- Mg2TiO4 (P4122): r²SCAN mean atomic volume Vat (T = 300 K) 10.85 Å³ per atom, density at 300 K 3.51 g/cc, static bulk modulus B0 160 GPa, inverse compressibility at 0 K 155 GPa, inverse compressibility at 300 K 153 GPa, Cp(300 K) 129.5 J/(mol K); vs observed: density 3.52 g/cm³ (tetragonal); Mg2TiO4 (Fd-3m): heat capacity 129 J/(mol K) (298 K); Mg2TiO4 (cubic inverse spinel, Fd-3m): bulk modulus 148 GPa (powder, 300 K, high-pressure XRD)
- h-ZrRuP (P-62m): r²SCAN mean atomic volume Vat (T = 300 K) 15.36 Å³ per atom, density at 300 K 8.04 g/cc, static bulk modulus B0 221 GPa, inverse compressibility at 0 K 218 GPa, inverse compressibility at 300 K 214 GPa, Cp(300 K) 70.2 J/(mol K)
- aluminum antimonide (AlSb) (F-43m, no. 216): r²SCAN+rVV10 mean atomic volume Vat (T = 300 K) 29.36 Å³ per atom, density at 300 K 4.21 g/cc, static bulk modulus B0 58 GPa, inverse compressibility at 0 K 57 GPa, inverse compressibility at 300 K 56 GPa, Cp(300 K) 45.4 J/(mol K); vs observed: volume 28.86 Å³/atom (diffraction), density 4.26 g/cm³ (300 K), bulk modulus 57.3 GPa (4-coordinated), heat capacity 48.4 J/(mol K) (zincblende)
- alpha-Ta2C (P-3m1): r²SCAN mean atomic volume Vat (T = 300 K) 13.89 Å³ per atom, density at 300 K 14.91 g/cc, static bulk modulus B0 272 GPa, inverse compressibility at 0 K 269 GPa, inverse compressibility at 300 K 266 GPa, Cp(300 K) 60.3 J/(mol K); vs observed: volume 13.77 Å³/atom (293 K, diffraction), density 15.1 g/cm³ (298 K), heat capacity 60.9 J/(mol K) (hexagonal, 298 K)
- MAB phase manganese aluminum boride (Mn2AlB2) (Cmmm, no. 65): r²SCAN mean atomic volume Vat (T = 300 K) 9.76 Å³ per atom, density at 300 K 5.39 g/cc, static bulk modulus B0 129 GPa, inverse compressibility at 0 K 124 GPa, inverse compressibility at 300 K 122 GPa, Cp(300 K) 95.5 J/(mol K); vs observed: volume 9.35 Å³/atom (diffraction)
- Bi2GeO5 (Cmc21, no. 36): r²SCAN mean atomic volume Vat (T = 300 K) 14.82 Å³ per atom, density at 300 K 7.99 g/cc, static bulk modulus B0 66 GPa, inverse compressibility at 0 K 63 GPa, inverse compressibility at 300 K 59 GPa, Cp(300 K) 160.8 J/(mol K); vs observed: volume 14.46 Å³/atom (diffraction)
- Cd2ZnSe3 (Imm2): r²SCAN+rVV10 mean atomic volume Vat (T = 300 K) 26.39 Å³ per atom, density at 300 K 5.53 g/cc, static bulk modulus B0 58 GPa, inverse compressibility at 0 K 57 GPa, inverse compressibility at 300 K 57 GPa, Cp(300 K) 144.0 J/(mol K)
- PtS (P42/mmc): r²SCAN mean atomic volume Vat (T = 300 K) 18.77 Å³ per atom, density at 300 K 10.05 g/cc, static bulk modulus B0 136 GPa, inverse compressibility at 0 K 134 GPa, inverse compressibility at 300 K 133 GPa, Cp(300 K) 43.4 J/(mol K); vs observed: volume 18.36 Å³/atom (diffraction), density 10.04 g/cm³ (300 K), heat capacity 10.37 cal/(mol K) (298 K)
- MgHgZn2Se4 (I-42m): r²SCAN+rVV10 mean atomic volume Vat (T = 300 K) 24.97 Å³ per atom, density at 300 K 5.58 g/cc, static bulk modulus B0 59 GPa, inverse compressibility at 0 K 58 GPa, inverse compressibility at 300 K 58 GPa, Cp(300 K) 189.6 J/(mol K)
- TaTi7C8 (Fm-3m, no. 225): r²SCAN mean atomic volume Vat (T = 300 K) 10.37 Å³ per atom, density at 300 K 6.13 g/cc, static bulk modulus B0 272 GPa, inverse compressibility at 0 K 266 GPa, inverse compressibility at 300 K 263 GPa, Cp(300 K) 282 J/(mol K)
- SrBaO2 (R-3m, no. 166): r²SCAN mean atomic volume Vat (T = 300 K) 19.43 Å³ per atom, density at 300 K 5.49 g/cc, static bulk modulus B0 83 GPa, inverse compressibility at 0 K 81 GPa, inverse compressibility at 300 K 79 GPa, Cp(300 K) 94.0 J/(mol K)
- In2NiY (Cmcm, no. 63): r²SCAN mean atomic volume Vat (T = 300 K) 20.86 Å³ per atom, density at 300 K 7.51 g/cc, static bulk modulus B0 88 GPa, inverse compressibility at 0 K 87 GPa, inverse compressibility at 300 K 84 GPa, Cp(300 K) 99.6 J/(mol K); vs observed: volume 20.52 Å³/atom (diffraction)